First-principles data

When tetragonal Au<sub>2</sub>Sn (space group I4/mmm) is calculated with DFT (PBEsol), the atomic volume is 19 Å^3/atom.
When tetragonal FeNaO<sub>2</sub> (space group I-42d) is calculated with r²SCAN+U, the atomic volume is 13 Å^3/atom. Experiment gives FeNaO2 (Pna21) a volume of 13.60 Å³/atom (diffraction).
We ran hybrid DFT (HSE06) on trigonal Ba<sub>3</sub>Hf<sub>2</sub>O<sub>9</sub>Pb (space group P-3m1) and found that its atomic volume is 15 Å^3/atom.
When tetragonal CuMg<sub>4</sub>Zn (space group I422) is calculated with DFT (PBEsol), the atomic volume is 18 Å^3/atom.
We ran DFT (r2SCAN) on tetragonal BiN<sub>11</sub>Ti<sub>11</sub> (space group P4/nmm) and found that its atomic volume is 11 Å^3/atom.
We ran DFT (PBEsol) on tetragonal GeNi<sub>2</sub>SiZr (space group I4mm) ((1,1) superlattice) and found that its atomic volume is 14 Å^3/atom.
When CuCo3S8 (space group R-3) is calculated with DFT (r2SCAN), the atomic volume is 14 Å^3/atom.
We ran DFT (r2SCAN) on monoclinic CrHo<sub>2</sub>O<sub>6</sub> (space group C2/c) and found that its atomic volume is 12 Å^3/atom.